DFT results

Formula & Symmetry & Case & Method & Remark & Highest optical phonon frequency at Γ [cm-1] & lab value \\
\hline
orthorhombic Zr3C & Immm & - & HSEsol & without LO-TO splitting & 608 & - \\
cubic LiNbRuSi & F-43m & - & PET-OMat-S (machine-learned potential) & without LO-TO splitting & 453 & - \\
stannite CCoTS & - & - & DFT (r2SCAN) & without LO-TO splitting & 343 & - \\
AuAg & R-3m & - & DFT (PBEsol) & without LO-TO splitting & 173 & - \\
SbPO4 & Cmcm & - & DFT (LDA) & without LO-TO splitting & 1051 & SbPO4 (monoclinic layered, P21/m): highest zone-centre phonon 1053 cm⁻¹ (powder, 300 K, Raman scattering) \\
rhombohedral CaPdCuGa & R3m & - & PET-OMAD-S (machine-learned potential) & without LO-TO splitting & 218 & - \\
tetragonal copper manganese arsenide & P4/nmm & - & DFT (r2SCAN) & without LO-TO splitting & 231 & - \\
tetragonal MnCoGe & I4mm & - & DFT (PBEsol) & without LO-TO splitting & 270 & - \\
Zr6IrPd & I4/mmm & - & PET-OMat-S (machine-learned potential) & without LO-TO splitting & 197 & - \\
hexagonal LiVTe2 & P63/mmc & - & PET-MAD-S 1.6 (machine-learned potential) & without LO-TO splitting & 305 & - \\
orthorhombic Li3NbS2Se2 & Cmm2 & - & PET-OMat-S (machine-learned potential) & without LO-TO splitting & 462 & - \\
monoclinic C7H7NO6Zn & C2/c & - & r2SCAN+rVV10 & without LO-TO splitting & 3400 & - \\
tetragonal Cs2TeF4Cl2 & I4/mmm & - & r2SCAN+D4 & without LO-TO splitting & 488 & - \\
alpha-magnesium arsenide & - & - & DFT (r2SCAN) & without LO-TO splitting & 335 & - \\
orthorhombic RbNbSe3 & Cmc21 & +2% biaxial strain in the (001) plane & DFT (r2SCAN) & without LO-TO splitting & 325 & - \\
trigonal MgY2S3 & P-3m1 & - & PET-OMat-S (machine-learned potential) & without LO-TO splitting & 335 & - \\